Computed values

Formula & Symmetry & System & Functional & Remark & Result & experimental value \\
\hline
BaMnB2O5 & P2_1/c & - & r2SCAN+U & - & me* 0.64 m₀ & - \\
CaC2 & I4/mmm & vacancy on the C sublattice & r2SCAN with HSE06 band edges & - & ZPL position for hole capture by a center of charge 0 1.67 eV; relaxation energy for hole capture in charge state 0 0.86 eV; mean phonon energy Eph for capture of a hole by the 0 charge state 34 meV; lower bound on the Huang–Rhys factor S for hole capture in charge state 0 25.2; ΔEb (classical, nonradiative hole capture, q = 0) 0.19 eV; emission maximum assuming radiative hole capture by a center of charge 0 0.81 eV & - \\
Co3Cr3Sb2O16 & P1 & - & r2SCAN+U & - & abs(m_spin) on Cr (SOC) 1.75 μ_B; spin contribution to the total magnetic moment with SOC 7.00 μB per formula unit & - \\
In3AlPN3 & P3m1 & - & DFT-PBEsol & - & lowest Γ-point phonon frequency excluding acoustic modes (imaginary reported as negative) 55.45 cm⁻¹ & - \\
Cu2At3 & Imm2 & - & r2SCAN+rVV10 & - & CIELAB lightness L* 37; CIELAB a* 2; b* value -15; CIELAB chroma 15 & - \\
Ag8CuIn3 & P3m1 & - & HISS & - & DOS near EF (about ±0.4 eV) 0.233 states/eV per atom & - \\
cubic Sc2O3 & Ia-3 & Mn on Sc's site, site 24d at 0.29 0 0.25, in the growth that favours it most & r2SCAN with HSE06 band edges & - & formation energy (EF = Eg/2) 0.39 eV & - \\
Pr4Ge2I3 & P-3m1 & - & r2SCAN with the coupling to phonons & - & γ (r2SCAN) 8.25 mJ/(mol K²) & - \\
LiInMo2O8 & C2/c & - & GW (G0W0 from r2SCAN) & - & theoretical energy gap 4.68 eV & - \\
cubic perovskite KZnF3 & - & at 20 GPa & DFT-PBEsol & without LO-TO splitting & highest Γ-point phonon frequency 608 cm⁻¹ & KZnF3 (Pm-3m) at ambient pressure: highest zone-centre phonon 408.1 cm⁻¹ (single crystal, infrared reflectivity at room temperature) \\
La3MgBi5 & P63/mcm & - & r2SCAN+rVV10 & - & bulk modulus B0 56 GPa & - \\
CaGeO3 perovskite & Pnma & - & r2SCAN+D3 & - & atomic volume 10.3 A^3/atom & volume 10.32 Å³/atom (diffraction) \\
La2SiO4(CN2) & P-1 & - & DFT-r2SCAN & - & shortest C–N distance 1.22 Å; shortest Si–O distance 1.60 Å; shortest La–O distance 2.33 Å & - \\
Nb2PdTe6 & C2/m & - & r2SCAN+rVV10 & - & occupation n_4d per Pd atom 9.3; DOS-weighted average of E − EF over occupied Pd 4d states -3.19 eV; occupation n_4d per Nb atom 4.3; DOS-weighted average of E − EF over occupied Nb 4d states -2.57 eV; occupation n_5s per Te atom 1.8; DOS-weighted average of E − EF over occupied Te 5s states -11.38 eV & - \\
Sr3AgIn & - & (001) film, about 11 Å thick ({110} on the underlying tetragonal axes), with Tl for the outermost In & HISS & doubtful & DOS near EF (about ±0.2 eV) 0.736 states/eV per atom & - \\
La2Pd3ZnP4 & P-4m2 & - & DFT-r2SCAN & - & atomic volume 18.2 A^3/atom & - \\
CrSn2V3(PO4)6 & P1 & - & r2SCAN+U & - & elastic stiffness C24 -3.8 GPa; elastic stiffness C25 -1.2 GPa; elastic stiffness C26 2.5 GPa; elastic stiffness C34 -0.9 GPa; elastic stiffness C35 1.3 GPa; elastic stiffness C36 0.7 GPa & - \\
UNpFeIr & F-43m & - & DFT-r2SCAN & - & CIELAB lightness L* 83; CIELAB a* 1; b* value 1; CIELAB chroma 1 & - \\
Hf4CuGe & I422 & - & DFT-r2SCAN & - & Curie–Weiss temperature 19 K & - \\
ScCuZn11 & C2/m & - & DFT-r2SCAN & - & imaginary dielectric function ε2 (interband only) at 3 eV 23; imaginary dielectric function ε2 (interband only) at 5 eV 4.6 & - \\
ScGa2 & P6/mmm & - & DFT-r2SCAN & - & real part of the dielectric function at 633 nm 4.8; imaginary part of the dielectric constant at a wavelength of 633 nm 23 & - \\
LuCuC & P4_2/mmc & - & DFT-PBEsol & - & atomic volume 14.5 A^3/atom & - \\
PtAl2 on c-BN(001) & - & - & r2SCAN with HSE06 band edges & this method failed its lab check & Schottky barrier Φn 2.73 eV; Schottky barrier Φp 3.05 eV & - \\
GaGeAsS & P3m1 & - & DFT-HSE06 & - & theoretical energy gap 1.53 eV & - \\
CuAl5O8 & F-43m & - & DFT-PBEsol & - & isotropic shear modulus μ (Hill approximation) 83.82 GPa; VRH-averaged elastic modulus E 221.3 GPa; second-order elastic constant C11 305.1 GPa; second-order elastic constant C12 154.7 GPa; second-order elastic constant C44 90.12 GPa; highest Γ-point phonon frequency of the simulation cell 793.7 cm⁻¹ & - \\
NaDyO2 & I4_1/amd & - & DFT-r2SCAN & - & shear modulus μ 65 GPa; Young's modulus (Y) 163 GPa & - \\
(20-1)-oriented K2Co(HPO3)2·2H2O surface & C2/m & K-terminated, with O beneath, from the bulk band edges & r2SCAN+U & - & surface electron affinity 0.05 eV & - \\
Cu2SiTe4 & P-42m & - & r2SCAN+rVV10 & - & Vzz(Te) 33.4 ×10²¹ V/m²; Te-site field-gradient asymmetry parameter 0.08 & - \\
MgCd2ZnSe4 & I-4 & - & r2SCAN and r2SCAN+rVV10 & - & largest linear electro-optic coefficient 3.11 pm/V; maximum n³r 43.1 pm/V; largest electro-optic n³r normalised to the permittivity along the field 4.90 pm/V & - \\
CePt5 & P6/mmm & - & DFT-r2SCAN & - & abs(m_spin) on Ce (SOC) 0.83 μ_B & - \\
NbSe2I2 & C2/m & - & r2SCAN+D3(BJ) & - & enthalpy of formation -0.81 eV per atom & - \\
KH & Fm-3m & - & BEEF-vdW, with its ensemble's spread & - & enthalpy of formation -0.26 eV per atom & formation enthalpy -58 kJ/mol (298 K, calorimetry) \\